Computed values

Crystal; Symmetry; Case; Functional; Remark; Result; experiment
NbV2Ga3; C2/m; -; PET-OMAD-S (machine-learned potential); without LO-TO splitting; maximum zone-center phonon frequency (no LO-TO splitting) 275 cm-1; -
InGaN2; -; slab model of the (100) surface, thickness ≈ 8 Å, indexed as {11-20} in the underlying hexagonal cell, Al substituted for the outermost In; HSE06 hybrid DFT; -; calculated Eg (direct) 2.155 eV; -
CuCd3Cl8; C2/m; -; HSE06 hybrid DFT; -; largest absolute integrated magnetization in any Cu atomic sphere 0.70 Bohr magnetons; -
HgAl2Se4; Fd-3m; calculated at 300 K; r2SCAN meta-GGA; -; "upper cut-off frequency enclosing 50% of the integrated spectral thermal conductivity κ(ω) for 100 nm grains 59 cm-1; upper cut-off frequency enclosing 90% of the integrated spectral thermal conductivity κ(ω) for 100 nm grains 148 cm-1"; -
Bi4MgO9; P2/c; -; HSE06 hybrid DFT; -; "calculated minimum vertical gap between the valence and conduction bands 2.56 eV; calculated fundamental gap including spin–orbit effects 2.39 eV; calculated smallest direct gap including spin–orbit coupling (SOC) 2.57 eV"; -
MgVO2; Fd-3m; at 600 K; r²SCAN+U; -; "upper cut-off frequency enclosing 50% of the integrated spectral thermal conductivity κ(ω) for 100 nm grains 148 cm-1; upper cut-off frequency enclosing 90% of the integrated spectral thermal conductivity κ(ω) for 100 nm grains 350 cm-1"; -
BaIrAgGe; P4/nmm; -; r2SCAN meta-GGA; -; "spectral width of the hyperbolic regime 0.00 eV; average interband ε₂ between 800 and 2500 nm 19"; -
FrLiMnSe2; I-4m2; -; r²SCAN+rVV10; -; average electron effective mass 1.20 m0; -
Fe7Ni5P4; P1; -; r2SCAN meta-GGA; -; "average Bader charge of Fe 0.42 e; average Bader charge of Ni 0.00 e; average Bader charge of P -0.74 e"; -
CsTlThCl6; P-31c; -; r²SCAN+rVV10; -; "abs(CQ) for Cl 6.66 MHz; highest-frequency Cl NQR line 3.55 MHz"; -
I-42d ZnSnSb2(100) on P-4m2 CdZnTe2(001) [zincblende (100)], fit 3; -; -; r²SCAN+rVV10 with dielectric-dependent hybrid r²SCAN band edges; not checked against measurements; "Ev(ZnSnSb2) - Ev(CdZnTe2) 0.72 eV; Ec(ZnSnSb2) - Ec(CdZnTe2) -0.77 eV"; -
MgFeF6; P-1; -; r²SCAN+U; -; "B/G 0.96; vl 4.52 km s⁻¹; speed of sound (transverse waves) 2.99 km s⁻¹; average sound velocity 3.27 km s⁻¹; Debye temperature TD 425 K; amorphous limit of the lattice thermal conductivity 1.1 W/m-K"; -
MgCrV(PO4)2F2; P-1; -; r²SCAN+U; -; "G 61 GPa; Young's modulus (Y) 154 GPa"; -
Ba2SrGa; P4/mmm; -; r2SCAN meta-GGA; -; formation energy per atom -0.2 eV per atom; -
In2S3; R-3c; +1.5% uniaxial strain along [0001]; r²SCANh; -; calculated bandgap energy 1.6 eV; unstrained In2S3 (beta, tetragonal, I41/amd): band gap 2.0 eV (single crystal, optical absorption)
Sr3Rh2O7; I4/mmm; -; r2SCAN meta-GGA; -; "mean interband contribution to Im ε between 800 and 2500 nm 1.2; spectrally averaged (700–1350 nm) volume-normalised absorption of a small nanosphere in water 14.9 μm² per μm³; spectrally averaged (400–700 nm) volume-normalised absorption of a small nanosphere in water 18.9 μm² per μm³"; -